PBEsol gives trigonal Hg2ZnSe3 in No. 156 (at 2 GPa) a minimum optical phonon frequency ω_min at the Γ point (imaginary modes negative) of 17.29 cm-1. PBEsol gives Mg2Cd2HgTe5 in Imm2 (+1.6% biaxial strain in the (100) plane) (remark: doubtful) a one-third of the trace of the high-frequency dielectric tensor of 8.167 and a long-wavelength index of refraction (isotropic average) of 2.858. r²SCAN+rVV10 shifted to the HSE06 gap predicts that tetragonal Ag2ZnBr4 in No. 121 has an index of refraction at 589 nm for light polarized perpendicular to the c-axis of 1.97 and a c-axis refractive index at 589 nm of 1.99. r²SCAN+rVV10 shifted to the HSE06 gap predicts that orthorhombic Rb2Ni2PtSe4 in No. 69 has a static refractive index n(0) of 2.64, an ε∞ of 6.98, a n at 589 nm of 3.26, an optical birefringence (λ → ∞) of 0.102, a birefringence (λ = 589 nm) of 0.591 and a direct absorption edge (α = 1 μm⁻¹) of 2.02 eV. r2SCAN gives orthorhombic CaB5O7F3 in No. 36 a pressure derivative of the band gap of 106 meV/GPa, a calculated ∂Eg/∂(ln V) of -4.87 eV, a calculated dE_g^dir/d ln V of -4.87 eV and an inverse volume compressibility of 45.9 GPa. r2SCAN gives cubic Nb6GaSb in No. 200 a mean Bader basin volume V_Bader of Nb of 17.0 Å3, a mean Bader basin volume V_Bader of Ga of 18.1 Å3 and a mean Bader basin volume V_Bader of Sb of 22.7 Å3. r2SCAN gives rhombohedral SrC2 in No. 166 a mean atomic volume of 16.5 Å^3/atom. In the lab, SrC2 (I4/mmm) shows a volume of 19.09 Å³/atom (diffraction). r2SCAN predicts that trigonal Tl2UO6 in No. 150 has a total magnetic moment per atom of 0.00 μB/atom. r2SCAN gives LaIn2Al in P4/mmm a mean Bader basin volume V_Bader of La of 23.3 Å3, a mean Bader basin volume V_Bader of In of 27.2 Å3 and a mean Bader basin volume V_Bader of Al of 23.9 Å3. r²SCAN+rVV10 gives monoclinic In2VAsSe6 in No. 11 (remark: the magnetic order is undecided) a maximum atomic magnetic moment μ_max of 1.78 μB, a saturation magnetic polarisation Js of 0.09 T, a magnitude of the spin polarization at the Fermi level of 77 % and an energy by which FM order is favored over the best competing order of 1 meV per magnetic atom. PET-OMAD-S (machine-learned potential) predicts that orthorhombic ScNiAl2 in No. 63 (+1.2% uniaxial strain along [100]) has a mean atomic volume of 15.6 Å^3/atom. r2SCAN gives a (001)-oriented tetragonal Hf2Pt3 surface in No. 139 (terminated by a half-occupied layer of Pt, with Hf beneath) a work function Φ of 4.34 eV. r2SCAN gives orthorhombic Mg2CuIn3 in No. 63 a magnitude of CQ(Cu) of 9.29 MHz and a highest nuclear quadrupole resonance frequency of copper of 4.78 MHz. HSE06 gives interstitial H in Ag2Cd3P10 in R3m a (+1/-1) level relative to the valence band maximum of 1.11 eV and a (+1/-1) level's depth below the conduction band minimum of 0.41 eV. r2SCAN predicts that monoclinic La2Pt6As in No. 12 has a CIE L* of 77, a CIELAB a* of 1, a color parameter b* of 5 and a colour coordinate C* (CIELAB) of 5. r2SCAN predicts that hexagonal CeRu3Si2 in No. 191 has an average partial charge on cerium by Bader partitioning of 1.58 e, an average partial charge on ruthenium by Bader partitioning of -0.86 e and an average partial charge on silicon by Bader partitioning of 0.51 e. HSE06+BSE predicts that theta-Al2O3 (-1% uniaxial strain along [010]) has a ground-state direct-exciton binding energy of 0.554 eV, a spectral position of the lowest-energy bright exciton of 6.369 eV and a n(589 nm) with excitonic effects of 1.772. In experiments on unstrained Al2O3 (R-3c), the exciton binding is 0.13 eV (from a model of the critical points, by vacuum ultraviolet spectroscopy). In experiments on unstrained Al2O3 (phase not stated), the refractive index is 1.76 (at 500 nm, bulk). r²SCAN+rVV10 shifted to the HSE06 gap predicts that C12H11Cl3N3Ru in P-1 has a calculated onset energy in excess of the band gap Eg of 0.03 eV, a direct absorption edge (α = 10 μm⁻¹) of 3.42 eV, an α at 589 nm (direct transitions only) of 1.8 per μm and an ideal solar conversion efficiency of a 0.5 micron thick PV cell without phonon-assisted absorption of 6.9 %. r2SCAN predicts that monoclinic La2Mg3Ga2 in No. 12 has an intraband plasma frequency of 3.33 eV, an rms Fermi velocity ⟨v_F²⟩^(1/2) of 4.57 ×10⁵ m/s, a ρ·λ of 22.4 ×10⁻¹⁶ Ω m², a lowest plasma frequency ωp of 2.46 eV, a highest plasma frequency ωp in any direction of 4.14 eV and a ρ0λ along the best axis of 17.1 ×10⁻¹⁶ Ω m². G0W0 and the Bethe-Salpeter equation, for the lowest exciton, which may be dark or indirect gives hexagonal Pr3Ga3Ge2O10S3 in No. 190 (on the r2SCAN structure) (remark: 4f levels left out) a calculated Eg^opt of 4.98 eV. r2SCAN gives tetragonal CaPaAsO2 in No. 107 an electron band mass of 0.54 mₑ. r²SCAN+U predicts that monoclinic Sr3Hf2VO9 in No. 12 has a hull distance of 34 meV per atom, a theoretical density of 6.90 g/cm3 and a DFT+SOC formation energy of -3.442 eV/atom. r2SCAN gives rhombohedral SrCa2Ni9 in No. 166 a spin polarization around the Fermi energy of -47.51 % and a maximum local spin moment of 0.428 μB. r2SCAN predicts that monoclinic Ca7Si3N2 in No. 10 has a single-crystal elastic constant C46 of 5.9 GPa. HSE06 with spin–orbit coupling predicts that the junction between AlAs0.5625Sb0.4375 and GaAs0.625Sb0.375, coherently strained to (001)-oriented AlAs0.5625Sb0.4375 has a conduction band discontinuity ΔEc (positive if higher in GaAs0.625Sb0.375) of -0.428 eV, a valence band discontinuity ΔEv (positive if higher in AlAs0.5625Sb0.4375) of -0.486 eV, a calculated band gap Eg of AlAs0.5625Sb0.4375 of 1.554 eV and a calculated band gap Eg of GaAs0.625Sb0.375 of 0.639 eV. r2SCAN predicts that hexagonal CoRh3 in No. 187 has an unscreened Drude plasma energy of 5.88 eV, a smallest principal Drude plasma energy ħω_p of 3.50 eV, an energy of the lowest plasmon mode of 9.15 eV, a plasmonic quality factor −ε1/ε2 at 633 nm of 0.64, a solar absorptance αs (opaque) of 24 % and a luminous transmittance T_lum for a 10 nm thin film of 11 %. r2SCAN predicts that a self-trapped hole (STH) in orthorhombic Cu2MgSiSe4 in No. 31 (remark: no self-trapped carrier was found) has an E_trap of 0.00 eV. SevenNet-0 (machine-learned potential) predicts that orthorhombic Ba3SnTe4 in No. 25 has a minimum optical phonon frequency ω_min at the Γ point (imaginary modes negative) of 20.98 cm-1. r²SCAN+rVV10 with HSE06 band edges gives 1L-CdPSe3/1L-PtTeSe (remark: this method failed a lab check: barrier for holes) a valence band discontinuity ΔEv (positive if higher in PtTeSe) of 0.637 eV. r²SCAN with spin–orbit coupling gives C20H16N2O2 in P-1 a valence-band spin splitting of 0.00 meV, a valence-band spin-splitting strength αv of 0.00 eV Å, an energy separation of the spin-split conduction bands of 0.00 meV and a linear spin-splitting coefficient of the conduction band of 0.00 eV Å. r2SCAN predicts that orthorhombic LaPtGa4 in No. 63 has an interband ε2 at 0.5 eV of 69, an interband ε2 at 0.75 eV of 56, an interband ε2 at 1 eV of 44, an interband ε2 at 1.25 eV of 38, an interband ε2 at 1.5 eV of 32 and an interband ε2 at 2 eV of 26. r2SCAN predicts that MnCN2 in R-3m (at 600 K) has a median mean free path of heat-carrying phonons of 5.6 nm, a median vg (heat carriers) of 3.6 km s⁻¹ and a median τ of heat-carrying phonons of 1.5 ps.